DFT results

Q: What does r2SCAN give for cubic V4SiSe8 in F-43m (remark: without LO-TO splitting)?
A: The top optical phonon is 374 cm-1.

Task: estimate the HSE06 with spin–orbit coupling result for Al0.1875Ga0.8125N/GaN on ZnO(0001) (remark: this method failed a lab check: barrier for holes).
Answer: hole barrier from the first layer into the second -0.095 eV

Q: What does HSE06 give for Mg4GaSn5 in P4/mmm?
A: The computed band gap is 0.00 eV.

Task: estimate the r2SCAN and r2SCAN+rVV10 result for orthorhombic Sr3SnS4 in Pmm2.
Answer: largest Pockels coefficient 75.5 pm/V, largest n3r 1469 pm/V and largest n3r over the permittivity along the field 48.6 pm/V

Task: estimate the r2SCAN shifted to the HSE06 gap result for orthorhombic CaMg2Ti2O7 in Imm2.
Answer: refractive index at long wavelengths 2.02, electronic permittivity 4.10, refractive index at 589 nm 2.08, birefringence at long wavelengths 0.058, birefringence at 589 nm 0.073 and Abbe number 27

Task: estimate the r2SCAN+U result for monoclinic TiVO4 in Pm.
Answer: electron density of states mass 3.4 m_e, effective density of conduction states at 300 K 1.6e+20 per cm³, distance to the next conduction band of its spin 0.00 eV, distance to the conduction bottom of the other spin 0.41 eV, hole mass 4.3 m_e and hole density of states mass 4.8 m_e

Task: estimate the PET-OMAD-S+D3(BJ) (machine-learned potential) result for rhombohedral Li4SSe in R-3m.
Answer: lowest optical phonon at the zone centre (negative if imaginary) 111.3 cm⁻¹

Q: What does r2SCAN with spin–orbit coupling give for rhombohedral Fr3Cu3Sb2 in R-3m?
A: The valence spin splitting is 0.00 meV, the valence spin splitting coefficient α is 0.00 eV Å, the conduction spin splitting is 0.00 meV and the conduction spin splitting coefficient α is 0.00 eV Å.

Task: estimate the r2SCAN result for Ca2RhCuSn4 in Amm2.
Answer: permittivity at 633 nm (ε1) 1.3 and permittivity at 633 nm (ε2) 16

Task: estimate the HSE06 with spin–orbit coupling result for orthorhombic La3SnO6 in Cmc2_1.
Answer: undoped conductivity over relaxation time (c, 300 K) 100 ×10¹⁸ per Ω m s, undoped conductivity over relaxation time (c, 600 K) 120 ×10¹⁸ per Ω m s and undoped conductivity over relaxation time (c, 900 K) 130 ×10¹⁸ per Ω m s

Q: What does r2SCAN+rVV10 give for monoclinic RbCu2IBr2 in P2_1/m?
A: The mean Bader charge (Rb) is 0.85 e, the mean Bader charge (Cu) is 0.42 e, the mean Bader charge (I) is -0.38 e and the mean Bader charge (Br) is -0.65 e.

Q: What does r2SCAN give for tetragonal YMgAl2 in P4/mmm?
A: The plasma frequency is 4.97 eV, the rms Fermi velocity is 8.32 ×10⁵ m/s, the resistivity times mean free path is 17.3 ×10⁻¹⁶ Ω m², the lowest plasma frequency is 4.92 eV, the highest plasma frequency is 5.06 eV and the resistivity times mean free path along best axis is 16.3 ×10⁻¹⁶ Ω m².

Q: What does Tersoff (force field) give for rhombohedral Ge7Si3 in R3m (+0.8% (11-20) biaxial strain)?
A: The lowest optical phonon at the zone centre (negative if imaginary) is 65.56 cm⁻¹.

Task: estimate the r2SCAN result for the orthorhombic Sr2RhO3(001) surface in Immm (terminated by O over Sr).
Answer: computed gap at face 0.21 eV

Task: estimate the r2SCAN+rVV10 result for monoclinic PdAuTe4 in P2/m.
Answer: resistivity times mean free path along worst axis 17.9 ×10⁻¹⁶ Ω m²

Task: estimate the r2SCAN+rVV10 result for TaRuOsIn in F-43m.
Answer: net moment 0.00 μB/atom

Task: estimate the r2SCAN result for tetragonal Sr2MnRhO6 in I4/m.
Answer: Curie temperature 225 K, mean field temperature 259 K, Curie Weiss temperature 259 K and magnon bandwidth 46 meV

Task: estimate the r2SCAN+U result for orthorhombic Na2CuVF7 in Pnma.
Answer: effective density of valence states at 300 K 1.8e+20 per cm³, distance to the next valence band of its spin 0.00 eV and distance to the valence top of the other spin 1.17 eV

Task: estimate the HSE06 result for v_S in cubic MgCd3S4 in P-43m.
Answer: transition level above valence band (+2/0) 1.50 eV and transition level below conduction band (+2/0) 1.19 eV

Q: What does LDA give for 1T-PdSe2 in P-3m1 (+0.75% shear strain between [0001] and [1-100]) (remark: without LO-TO splitting)?
A: The top optical phonon is 233 cm-1.
In the lab, unstrained PdSe2 (orthorhombic puckered pentagonal layered, Pbca) shows a highest zone-centre phonon of 271.5 cm⁻¹ (300 K, Raman).

Q: What does AM05 give for Hf_Y in tetragonal Y2ScTe2 in P4/mbm (1 in every 12 substituted)?
A: The density of states within about 0.4 eV of the Fermi level is 0.960 states/eV per atom.

Task: estimate the r2SCAN result for hexagonal Hf2GeC in P6_3/mmc.
Answer: unscreened plasma energy of free electrons 5.06 eV, least unscreened plasma energy over polarisations 4.39 eV, lowest plasmon 20.04 eV, sunlight absorbed by an opaque piece 45 %, daylight through a 10 nm film 23 % and width of hyperbolic range 0.00 eV

Q: What does r2SCAN give for AcTiO3 in I4/mcm?
A: The least plasma energy over polarisations is 1.01 eV, the ratio of the second-greatest to the greatest of the three principal plasma energies is 1, the share of sunlight that a flat surface absorbs is 67 %, the transmittance of daylight through a film 10 nm thick is 90 %, the plasmonic quality −ε1/ε2 at 633 nm is 0.00 and the reflectance at 633 nm is 12 %.

Q: What does r2SCAN+rVV10 give for Ta0.9Si0.1O2.45 glass (remark: a learned potential made the glass; this method failed its lab check; its conductivities tend to be low)?
A: The Allen-Feldman thermal conductivity at 300 K is 0.661 W/(m K) and the thermal diffusivity at 300 K is 0.315 mm²/s.